DFT results

Q: What does mTASK give for cubic barium aluminum tantalate (Ba2AlTaO6) (space group Fm-3m, no. 225)?
A: The calculated band gap is 4.85 eV.

Q: What does r2SCANh give for rhombohedral tetracesium lead hexabromide (geometry: r2SCAN-rVV10)?
A: The calculated band gap is 4.81 eV.
As measured, it has an optical gap of 3.6 eV (powder, 295 K, diffuse reflectance).

Q: What does PBEsol+D3 give for tetragonal ordered LiBr0.5I0.5 (space group P4/mmm, no. 123)?
A: The elastic constant C33 is 64.78 GPa, the elastic constant C44 is 18.47 GPa, the Poisson's ratio (Hill average) is 0.218, the longitudinal speed of sound in a polycrystal is 3.735 km/s, the transverse speed of sound in a polycrystal is 2.242 km/s and the elastic Debye temperature is 262.5 K.

Task: estimate the AM05 result for tetragonal TaCo3 (space group I4/mmm, no. 139) (remark: doubtful: it includes the strain energy of another functional's geometry).
Answer: energy of formation -0.22 eV/atom